compound & symmetry & system & functional & remark & result & measured \\
\hline
β-MoSi2 & P6222 & +2.4% biaxial strain in the (10-10) plane & DFT-r2SCAN & without LO-TO splitting & maximum zone-center phonon frequency (no LO-TO splitting) 397 1/cm & unstrained MoSi2 (I4/mmm): highest zone-centre phonon 440 cm⁻¹ (Raman scattering) \\
monoclinic Y8C3O2 & C2/m & - & DFT-r2SCAN & - & plasma energy ħω_p 2.57 eV; √⟨v_F²⟩ 3.21 ×10⁵ m/s; product of resistivity and mean free path 24.5 ×10⁻¹⁶ Ω m²; smallest principal plasma frequency 2.02 eV; highest plasma frequency ω_p in any direction 2.85 eV; ρ × λ (best axis) 20.2 ×10⁻¹⁶ Ω m² & - \\
rock-salt MgO & - & point defect Na_Mg, in the growth that favours it most & r2SCAN with HSE06 band edges & further charges may be stable & ΔE_f(q = 0) with the Fermi energy at the VBM 1.42 eV; ΔE_f(q = -1) with the Fermi energy at the VBM 2.59 eV & - \\
hexagonal La2LuScO6 & P-6m2 & - & DFT-r2SCAN & - & ρ_calc 5.101 g/cm³; average nearest-neighbor distance 2.250 Å; a-axis lattice constant 6.041 Å; lattice parameter c 6.115 Å; average of the 6 shortest interatomic distances from the Lu site 2.239 Å & - \\
β-Tm2Si2O7 & - & - & DFT-HSE06 & 4f levels left out & computed energy gap 6.64 eV & - \\
monoclinic SOF2 & P21/c & - & r2SCAN+rVV10 & - & electron occupation of the 3p subshell per sulfur atom 2.0; occupied S 3p band center relative to the valence band maximum -5.00 eV; electron occupation of the 2p subshell per oxygen atom 4.7; occupied O 2p band center relative to the valence band maximum -2.57 eV; electron occupation of the 2p subshell per fluorine atom 5.4; occupied F 2p band center relative to the valence band maximum -4.31 eV & - \\
tetragonal Sc2VRh5B2 & P4/mbm & - & DFT-r2SCAN & - & C11 334 GPa; C12 141 GPa; C13 157 GPa; C33 329 GPa; C44 94.9 GPa; C66 111 GPa & - \\
monoclinic Sc4GePSe2 & P2/m & - & DFT-r2SCAN & - & modulus of rigidity (G) 59.8 GPa; Young's modulus (Y) 146 GPa; transverse contraction ratio 0.22; ρ_calc 4.53 g/cm³; inverse volume compressibility 87.6 GPa; A^U 0.31 & - \\
tetragonal Ca2Pd5InGe2 & P4/mbm & - & DFT-r2SCAN & - & unscreened intraband plasma energy 3.92 eV; lowest of the three principal unscreened plasma energies 3.03 eV; energy of the lowest plasmon mode 10.88 eV; −ε_1/ε_2 at 633 nm 0.69; absorptance averaged over the solar spectrum in the opaque limit 38 %; daylight transmission at 10 nm thickness 40 % & - \\
hilgardite-type Ba2B5O9Cl & - & - & DFT-r2SCAN & - & m_h* (∥ b) 15 mₑ; m_h* (∥ a) 17 mₑ; m_h* along c 42 mₑ & - \\
Cu3SnSe2S2 & C2 & - & DFT-r2SCAN & - & bulk modulus B 74 GPa & - \\
trigonal CuAl5O9 & P-3 & - & DFT-r2SCAN & - & computed energy gap 1.37 eV & - \\
tetragonal Ni3Pd5Ag & I4mm & double counting: fixed, bands: r2scan, kelvin: 600 & r2SCAN+DMFT at 600 K with a fixed double counting, paramagnetic & - & computed paramagnetic-phase band gap from dynamical mean-field theory 0.0 eV; largest long-lived local moment along one axis in paramagnetic DMFT 0.70 μ_B; highest DMFT-calculated instantaneous local moment along the quantization axis 1.04 μ_B & - \\
Ge3Si13 & P1 & - & HSE06 with spin–orbit coupling & - & n_i(600 K) 2.1e+15 cm⁻³; n_i(900 K) 1.4e+17 cm⁻³ & - \\
orthorhombic PdF4 & P212121 & - & DFT-r2SCAN & - & energy above the convex hull 47 meV atom⁻¹; E_coh 2.84 eV atom⁻¹; ρ_calc 4.96 g/cm³ & - \\
paramontroseite VO2 & - & - & r2SCAN+rVV10 & - & mean atomic volume 10.3 Å^3/atom & volume 11.21 Å³/atom (diffraction) \\
orthorhombic YCo2Al10 & Cmcm & (001) facet, half a layer of Al termination above Al and Co2Al2 and, on the other side, half a layer of Al termination above YAl4 & DFT-r2SCAN & - & average surface energy of the two slab faces 1.22 J m-2; average tensile surface stress (τ_11 + τ_22)/2 2.4 N/m & - \\
orthorhombic La2TiO5 & Pnma & (210) facet & r2SCAN+U & - & surface formation energy 0.68 J m-2 & - \\
H6VO3F3 & R3m & at 3 GPa & r2SCANh & - & net spin moment 0.15 Bohr magnetons per atom & - \\
monoclinic Na2PmPuTe4 & P2/m & - & r2SCAN+rVV10 & - & total mag. moment w/o 4f contribution 0.00 μB per formula unit & - \\
monoclinic TlPuBr4 & C2/m & - & r2SCAN+rVV10 & - & computed energy gap 0.89 eV & - \\
Im-3m W(100) on Fm-3m SrSe(100) & - & - & r2SCAN+rVV10 & - & closest atomic contact across the interface 2.81 Å; interfacial dipole 2.34 eV & - \\
Ti5Ru4Zn & P4/mmm & - & DFT-r2SCAN & - & EPC constant λ 0.13; relative contribution of the three lowest phonon branches to λ 11 %; critical temperature for superconductivity 0.00 K; superconducting Tc from anisotropic theory 0.00 K; γ (with electron-phonon mass enhancement) 6.0 mJ/(K² mol of formula units); density of states at the Fermi level for both spins 0.23 per eV per atom & - \\
I41/amd Mo2N (001) grown on P63/mmc Ti (10-10) & - & - & r2SCAN+rVV10 & - & work of separation 4.91 J m-2; closest atomic contact across the interface 1.99 Å; Φ(Mo2N) − Φ(Ti) -0.214 eV & - \\
cubic Mg3ZnO & Pm-3m & - & DFT-HSE06 & - & mean atomic volume 15.3 Å^3/atom & - \\
tetragonal Zn2GeTe4 & I-42m & - & r2SCAN with spin–orbit coupling & The undoped crystal's own electrons and holes change the coefficient by 10 μV/K or more up to 10¹⁸ per cm³ at 600 K and up to 10¹⁹ at 900 K, and the second set's often at heavier doping and lower temperature too. Those values hang on the gap, and on giving electrons and holes the same relaxation time. r2SCAN usually makes a gap too narrow. HSE06 gives these bands a gap of 0.88 eV & undoped electrical conductivity over relaxation time along the a axis at 300 K 8.6e-05 ×10¹⁸ per Ω m s; undoped electrical conductivity over relaxation time along the a axis at 600 K 0.033 ×10¹⁸ per Ω m s; undoped electrical conductivity over relaxation time along the a axis at 900 K 0.32 ×10¹⁸ per Ω m s; conductivity-to-relaxation-time ratio (undoped, c direction, 300 K) 7.7e-05 ×10¹⁸ per Ω m s; conductivity-to-relaxation-time ratio (undoped, c direction, 600 K) 0.028 ×10¹⁸ per Ω m s; conductivity-to-relaxation-time ratio (undoped, c direction, 900 K) 0.27 ×10¹⁸ per Ω m s & - \\
trigonal LaPtSbO6 & P312 & - & MACE-MPA-0 (machine-learned potential) & - & bulk modulus B 127 GPa & - \\
SrIn2As2 & P63/mmc & - & LAK & - & a-axis lattice constant 4.322 Å; lattice parameter c 18.552 Å & a = 4.215, c = 18.067 Å (hexagonal) \\
SrCaO2 & P4/mmm & (110) surface, 12.4 Å film & DFT-PBEsol & - & computed minimum direct energy gap 2.655 eV & - \\
Fd-3m YNi2 (111) grown on Fm-3m SrO (100), lattice match 2 & - & - & r2SCAN+rVV10 & this method failed a lab check: work of separation & work of separation 1.33 J m-2 & - \\
orthorhombic MgF2 & Pbcn & - & r2SCAN shifted to the HSE06 gap & - & long-wavelength limit of the optical refractive index n_∞ 1.38; clamped-ion dielectric permittivity ε(∞) 1.90; real part of the complex refractive index at 589 nm 1.38; double refraction at long wavelengths 0.009; double refraction for 589 nm light 0.009; Abbe number (ν_d) 130 & MgF2 (P42/mnm): refractive index 1.39 (at 633 nm), size of the birefringence 0.012 (single crystal, green light, optically positive); MgF2 (rutile, P42/mnm): electronic permittivity 1.9 \\
Fe3Rh & P-6m2 & - & DFT-r2SCAN & - & mean atomic volume 12.7 Å^3/atom & - \\